Simulation summary

Compound & Space group & Case & Method & Volume per atom [Å^3/atom] & observed \\
\hline
Ba2SrIn4O9 & R32 & - & PBEsol & 15.1 & - \\
NiFe2B2 & P4/mbm & - & r2SCAN & 8.6 & - \\
In6PdRh5 & Cmmm & - & r2SCAN & 16.6 & - \\
Ca2Pt3CuGa4 & P-4m2 & - & r2SCAN & 18.5 & - \\
CrK2Cl2Br2 & I4/mmm & - & vdW-DF-cx & 28.1 & - \\
Rh4ZrY3 & P4/mmm & (001) in-plane biaxial strain of +1% & PBEsol & 19.1 & - \\
GeSi3 & P2/m & -1% biaxial strain in the (010) plane & GFN1-xTB (tight binding) & 22.3 & - \\
NiY5S4 & C2/m & - & r2SCAN & 21.5 & - \\
Ba & Cmcm & - & r2SCAN & 66.1 & Ba (Im-3m): volume = 63.44 Å³/atom (300 K, diffraction) \\
BaSbSe2F & P21/c & - & r2SCAN+D3(BJ)-ATM & 27.8 & BaSbSe2F (P-1): volume = 26.88 Å³/atom (293 K, diffraction) \\
Tb3B2N4 & Immm & - & r2SCAN & 12.1 & - \\
Cd2LaSrSi2 & Pmma & - & r2SCAN & 25.8 & - \\
ZrHfS2Te2 & Cm & (100) in-plane biaxial strain of +1% & HSE06+D3(BJ) & 25.6 & - \\
GaAgY2 & Amm2 & - & HSE06 & 24.4 & - \\
cubic ZrN & - & - & PBEsol & 11.8 & volume = 11.99 Å³/atom (diffraction) \\
FeZr2As & P21/m & - & r2SCAN & 18.2 & - \\
Sc4FeIr & C2/c & - & r2SCAN & 19.9 & - \\
Mo3GaN5 & Pna21 & - & r2SCAN & 10.9 & - \\
Ru3Nb3Ta2 & R3m & - & r2SCAN & 16.1 & - \\
Ta2Si3C5 & P3m1 & uniaxially strained by -2.25% along [0001] & HSE06 & 11.7 & - \\
SnCoLa2O6 & C2/m & - & r2SCAN+U & 13.1 & - \\
Pd3Se4 & C2/m & - & r2SCAN+rVV10 & 19.4 & - \\
V4RbS8 & C2/m & - & r2SCAN & 24.6 & - \\
InCdAu8Sb6 & Immm & - & r2SCAN & 22.9 & - \\
ordered Sn0.5Ge0.5O2 & Cm & - & MACE-MPA-0 (machine-learned potential) & 12.9 & - \\
AuNiBi2 & P-3m1 & - & SevenNet-l3i5 (machine-learned potential) & 22.9 & - \\
V3Al & Pm-3n & - & GAM & 13.9 & - \\
Mo2V5 & C2/m & - & r2SCAN & 13.9 & - \\
C19H15N3OS & P21 & - & r2SCAN+rVV10 & 10.2 & - \\
GaLiGe2Si5As2 & Cm & - & r2SCAN+rVV10 & 20.7 & - \\
Al5AuPtSr & Imm2 & - & r2SCAN & 19.2 & - \\
CaLa3InSnGe4 & Pm & - & SevenNet-l3i5 (machine-learned potential) & 26.1 & - \\